First-principles data

At the DFT (PBEsol) level, Cu3PtGa4 (P4/mmm) (same cell size and shape as Ir3PtGa4) shows a density of states within about 0.2 eV of the Fermi energy of 0.357 states/eV per atom.
At the r2SCAN shifted to the HSE06 gap level, YbSi2O2N2 (P1) shows a refractive index n along b* at 589 nm of 1.99, a n(589 nm) at 7° from the a axis of 2.01 and a refractive index at 589 nm nearly normal to the ab plane of 2.10.
At the hybrid DFT (HSE06) level, Ru2NiPt8Au (Pmm2) (1 + 1 superlattice) (remark: doubtful: it includes the strain energy of another functional's geometry) shows a formation energy from the elements of -0.02 eV/atom.
According to r2SCAN with HSE06 band edges, Al(Si) in chalcopyrite MgSiP2 (I-42d) (remark: further charges may be stable) has a N_unpaired (q = 0) of 1 and a N_unpaired (q = -1) of 0.00.
According to DFT (r2SCAN), Ca2Ni4GaP3 (P-4m2) (remark: metallic, and in good metals electrons carry most of the heat) has a bulk-to-shear modulus ratio of 2.12, a speed of longitudinal sound waves of 6.11 km s⁻¹, a vt of 3.29 km s⁻¹, a Debye sound velocity vD of 3.67 km s⁻¹, a T_Debye of 448 K and a minimal lattice thermal conductivity (k_min) of 1.2 W/mK.
At the DFT (r2SCAN) level, U2ZrS5 (Pnma) shows an rms displacement of U along the a axis at 298 K of 0.088 Å, an rms displacement u_rms of U along [010] at T = 298 K of 0.077 Å, an rms displacement of U along c at 298 K of 0.080 Å, an rms displacement of Zr along the a axis at 298 K of 0.080 Å, an rms displacement u_rms of Zr along [010] at T = 298 K of 0.076 Å and an rms displacement of Zr along c at 298 K of 0.075 Å.
According to DFT (r2SCAN), CaMn2As2 (P21/m) (remark: doubtful; without LO-TO splitting) has an ω_max(Γ) of 252 1/cm.
According to DFT (PBEsol), Ba2Mn4PbGe3 (Amm2) has a BaMn2Ge2–BaMn2Pb2 mixing energy (I4/mmm endmembers as reference) of 27.14 meV atom⁻¹, a Poisson's ratio from the Hill-averaged bulk and shear moduli of 0.270, a longitudinal sound velocity vl (polycrystalline) of 3.669 km s⁻¹, an isotropic aggregate VS of 2.059 km s⁻¹ and a Debye temperature (elastic) of 246.4 K.
According to DFT (r2SCAN), Fr2NaAsF6 (Fm-3m) has a valence-band separation Ev1 − Ev2 of 2.18 eV.
At the vdW-DF3-opt2 level, Cu2Sn (P4/nmm) shows a D_calc of 8.53 g/cm³, an energy above the lowest-energy combination of other phases of 21 meV atom⁻¹ and a density of states at the Fermi level of 0.32 per eV per atom.
According to DFT (r2SCAN), C8H14B2F8N2 (P21/c) has a non-SOC r2SCAN band gap of 3.70 eV.
At the rigid-ion Morse (force field) level, SrAl2O4 (P21) (ε_biax = -1.5% in the (100) plane) shows a volume per atom of 13.0 Å^3/atom. When unstrained SrAl2O4 (P21) is measured, the volume is 13.71 Å³/atom (diffraction).
According to DFT (r2SCAN), MnB4 (Pnnm) (at 600 K) (remark: metallic, and in good metals electrons carry most of the heat; by PBEsol, their part is 20 W/(m K) at 300 K; the lattice part leaves out scattering by electrons, so may be too high) has a κL of 27 W/mK, an isotopically pure lattice thermal conductivity of 28 W/mK, a lattice contribution to the thermal conductivity with 100 nm grains of 18 W/mK, a lattice thermal diffusivity of 5.5 mm²/s, a volumetric specific heat at constant volume of 4.85 MJ/(m³ K) and a Cv-weighted anharmonic phonon linewidth as % of frequency of 0.93.
According to DFT (r2SCAN), Ni3Ir (Pmm2) has a formation energy from the elements of 0.05 eV/atom.
According to DFT (r2SCAN), Ta3CoB7 (Cmcm) has an EFG tensor eigenvalue Vzz for Co of 1.51 ×10²¹ V/m², an electric field gradient asymmetry η at the cobalt nucleus of 0.84, an absolute value of the nuclear quadrupole coupling constant of cobalt of 15.4 MHz and a highest Co NQR frequency of 3.04 MHz.
At the r2SCAN with HSE06 band edges level, C(O) in Ag3NSeO3 (R3c) shows a N_unpaired (q = +2) of 0.00, a N_unpaired (q = +1) of 1 and a N_unpaired (q = 0) of 0.00.
According to TM, Ba2OsP2 (I4/mmm) (at 1 GPa) has a density of states within about 0.2 eV of the Fermi energy of 0.429 states/eV per atom, a near-EF spin polarization of -44.88 % and a largest atomic spin magnetic moment of 0.294 μ_B.
At the r2SCAN+rVV10 level, Th3BSe2 (C2/m) shows a total DOS at the Fermi energy calculated with SOC of 0.38 per eV per atom.
At the DFT (r2SCAN) level, Ce2W2N5H (Amm2) shows a total ms (with SOC) of 1.60 μB per formula unit.
At the DFT (r2SCAN) level, BaMg2Al2N4 (Cm) shows a largest squared electromechanical coupling factor for thickness-shear vibration of 0.3 %, a maximum effective transverse piezoelectric stress constant of a clamped thin film of 0.18 C m⁻² and a maximum energy harvesting figure of merit of 0.25 GPa.
According to r2SCAN+rVV10, the HgIn(10-14)/tricalcium tungstate (001) interface (remark: this method failed a lab check: work of separation) has an interfacial work of separation of 0.91 J/m2.
According to DFT (r2SCAN), Y2Pt2Sn (C2/c) has a formation energy from the elements of -1.18 eV/atom.
At the DFT (r2SCAN) level, ZnBe2S3 (Fdd2) (evaluated at temperature T = 600 K) shows a cubic anharmonic force as a percentage of the harmonic force at classical thermal displacements of 23, a percentage contribution of four-phonon processes to the scattering of heat-carrying phonons of 10 and an off-diagonal contribution to lattice thermal conductivity in percent of 5.
According to r2SCAN+rVV10, CsNa2PSe4 (I-42m) has an electron DOS effective mass of 0.73 m0, a Nc at 300 K of 1.6e+19 cm⁻³, an energy separation between the two lowest conduction bands of 1.93 eV, a hole effective mass of 2.1 m0, a m*_DOS,h of 2.6 m0 and an effective density of states in the valence band at 300 K of 1.1e+20 cm⁻³.
At the DFT (r2SCAN) level, a neutral Zn-on-Au antisite (site 5 of 5) in Au12AgZn3 (P4/mmm) (32-atom cell) shows a density of states within about 0.4 eV of the Fermi energy of 0.279 states/eV per atom.
According to r2SCAN with spin–orbit coupling, electrons in rock-salt CaTe (Fm-3m) has a Seebeck coefficient α for a doping density of 1e+18/cm³ at 600 K of -577 μV/K, a Seebeck coefficient α for a doping density of 1e+19/cm³ at 600 K of -380 μV/K, a Seebeck coefficient α for a doping density of 1e+20/cm³ at 600 K of -192 μV/K and a Seebeck coefficient α for a doping density of 1e+21/cm³ at 600 K of -59 μV/K.
At the hybrid DFT (HSE06) level, RaCuCmO2(BO3) (P4bm) shows a calculated direct band gap of 3.24 eV.
According to hybrid DFT (HSE06), Na2PbGeSe4 (Cm) has a minimum first-shell coordination distance d_min of Ge of 2.352 Å and a d_max from Ge to its first coordination shell of 2.397 Å.
According to DFT (PBEsol), RbScS2 (P63/mmc) (same cell size and shape as CsScS2) has a directional harmonic mean hole mass ⟨1/mh*⟩⁻¹ of 0.558 m0.
At the r2SCAN+rVV10 level, Ca6P2NBr3 (C2/m) shows a distance to the convex hull of 28 meV atom⁻¹, an atomization energy per atom of 4.21 eV/atom and a D_calc of 3.15 g/cm³.
At the r2SCAN+rVV10 shifted to the HSE06 gap level, Rb2KAlP2 (Ibam) shows a calculated onset energy in excess of the band gap Eg of 0.50 eV, a direct absorption onset at α = 10 μm⁻¹ of 2.62 eV, an α at 589 nm (direct transitions only) of 0.51 per μm and an ideal solar cell efficiency for a 0.5 μm thick absorber with direct absorption only of 14.5 %.
According to DFT (r2SCAN), PbZnSiO4 (Pna21) has a volume per atom of 14.1 Å^3/atom. When it is measured, the volume is 14.13 Å³/atom (diffraction).